Simulation summary

Task: estimate the a hybrid's calculation of manganese's light (HSE06 ΔSCF on r2SCAN+U's structure, scaled to measurement) result for MgZnSiO4 [Pnma].
Answer: luminescence energy of divalent manganese 1.95 eV

Task: estimate the a hybrid's calculation of manganese's light (HSE06 ΔSCF on r2SCAN+U's structure, scaled to measurement) result for Ag2Cd2P3S9 [R32].
Answer: luminescence energy of divalent manganese 1.45 eV